First-principles data

Task: estimate the r2SCAN result for Sc4CuC2Bi in P-6m2.
Answer: CIELAB lightness 75, a* (CIELAB colour) -1, b* coordinate in CIELAB colour space 0.00 and C*$_{ab}$ 1

Q: What does r2SCAN give for Be$_{3}$Al$_{6}$GeSi$_{2}$N$_{12}$ in Pc?
A: The E$_{f}$ is -1.39 eV per atom.

Task: estimate the r2SCAN result for Ni$_{2}$ZnGe in P4/mmm.
Answer: E$_{f}$ -0.19 eV per atom

Q: What does r2SCAN give for Na4In3GaS8 in R-3m?
A: The avg. Bader charge (Na) is 0.86 e, the avg. Bader charge (In) is 1.46 e, the avg. Bader charge (Ga) is 1.39 e and the avg. Bader charge (S) is -1.15 e.

Task: estimate the HSE06 result for thortveitite-type Cd2As2O7 in C2/m.
Answer: computed VBM–CBM gap 3.69 eV

Q: What does r²SCAN+SOC give for negative charge carriers (e⁻) in lithium pyroarsenate (Li$_{4}$As$_{2}$O$_{7}$) in P-1?
A: The thermoelectric power (TEP) at room temperature with doping of 1e+18 per cubic centimetre is -431 uV/K, the thermoelectric power (TEP) at room temperature with doping of 1e+19 per cubic centimetre is -238 uV/K and the thermoelectric power (TEP) at room temperature with doping of 1e+20 per cubic centimetre is -83 uV/K.

Task: estimate the r²SCAN+U result for Ag2CuFeF7 in C2/c.
Answer: convex hull distance ΔE$_{hull}$ 7 meV per atom and ρ 5.30 g/cm3

Q: What does r²SCAN+rVV10 give for CuHgInTe$_{3}$ in Cm?
A: The shear modulus of elasticity is 18.2 GPa, the Young modulus is 48.5 GPa, the Poisson ratio (ν) is 0.33, the ρ is 6.72 g/cm3, the modulus of hydrostatic compression is 48.4 GPa and the elastic anisotropy (universal index) is 0.94.

Q: What does r2SCAN give for LiCdPS$_{4}$ in I-4?
A: The energy separation ΔE to the next valence band is 0.38 eV.

Task: estimate the LDA result for Sn$_{2}$WS$_{5}$Se in P3m1.
Answer: D(E) averaged from about 0.2 eV below to about 0.2 eV above E$_{F}$ 0.221 states/eV per atom

Q: What does r2SCAN give for the Pd$_{3}$Bi$_{2}$S$_{2}$ (100) surface in I2$_{1}$3 (PdS$_{2}$ termination above 2 Pd)?
A: The work function Φ is 5.40 eV.

Task: estimate the r2SCAN result for Ag$_{3}$HfF$_{7}$ in Cm (-1.2% [100] uniaxial strain).
Answer: volume per atom 14.3 Å3/atom

Q: What does r2SCAN give for Sr$_{3}$Cu$_{2}$Zn$_{9}$ in Immm?
A: The Cu-site V$_{zz}$ is 3.98 ×10²¹ V/m², the EFG asymmetry parameter η at the Cu site is 0.20, the Cu quadrupolar coupling constant C$_{Q}$ (absolute value) is 21.2 MHz and the highest nuclear quadrupole resonance frequency of copper is 10.6 MHz.

Task: estimate the revM11 result for α-strontium aluminate (biaxially strained by -1.5% in the (010) plane, cell otherwise fixed).
Answer: computed VBM–CBM gap 11.65 eV
Experimentally, unstrained SrAl2O4 (P21) has an optical gap of 6.5 eV (onset of fundamental absorption in VUV spectra).

Q: What does r²SCAN+rVV10 with HSE06 band edges give for a chlorine dopant on an oxygen site in C$_{2}$H$_{10}$As$_{2}$N$_{2}$O$_{4}$ in C2/c (Wyckoff position 8f (0.2, 0.1, 0.2))?
A: The trap level E$_{t}$ − E$_{v}$ (1+/0) is 2.04 eV, the trap depth E$_{c}$ − E$_{t}$ (1+/0) is 2.72 eV, the trap level E$_{t}$ − E$_{v}$ (0/1-) is 2.13 eV and the trap depth E$_{c}$ − E$_{t}$ (0/1-) is 2.64 eV.

Q: What does r²SCAN+rVV10 give for amorphous SnO$_{2}$–ZnO–Al$_{2}$O$_{3}$ (68.9 mol% SnO$_{2}$, 21.9 mol% ZnO, 9.3 mol% Al$_{2}$O$_{3}$) (remark: a learned potential made the glass)?
A: The optical dielectric constant is 4.03 and the static dielectric constant (electronic + ionic) is 14.3.

Q: What does r2SCAN give for Y$_{5}$GaSe$_{4}$ in I4/m?
A: The volume per atom is 24.4 Å3/atom.

Q: What does HSE06 give for Ni$_{2}$C in Pnnm (remark: without LO-TO splitting)?
A: The maximum zone-center phonon frequency (no LO-TO splitting) is 670 cm⁻¹.

Q: What does r2SCAN give for a pair made of a sulfur dopant on a carbon site and a nitrogen dopant on a carbon site in 4H-silicon carbide (remark: at or just beyond a band edge in HSE06)?
A: The trap level E$_{t}$ − E$_{v}$ (0/1-) is 2.74 eV.

Task: estimate the PBEsol result for In$_{3}$Ga$_{3}$As$_{4}$Sb$_{2}$ in P3m1.
Answer: lowest optical-branch frequency at the BZ center (negative for an imaginary mode) 25.48 cm⁻¹

Q: What does vdW-DF3-opt2 give for Ga$_{5}$BN$_{6}$ in P-62m (remark: doubtful: the cell and its end members may not have kept one structure)?
A: The energy of mixing ΔE$_{mix}$ (reference states: BN and GaN, both in space group P-6m2) is 116.5 meV per atom.

Q: What does r2SCAN give for Li2SeO4·H2O in P21?
A: The specific heat c$_{v}$ at 298 K is 0.907 kJ/(kg K).

Q: What does MACE-MPA-0 (machine-learned potential) give for YSc$_{2}$S$_{3}$ in P-3m1?
A: The volume per atom is 18.8 Å3/atom.

Task: estimate the PBEsol result for ScAlB$_{4}$ in P6/mmm ((2+2) SL).
Answer: D(E) averaged from about 0.4 eV below to about 0.4 eV above E$_{F}$ 0.190 states/eV per atom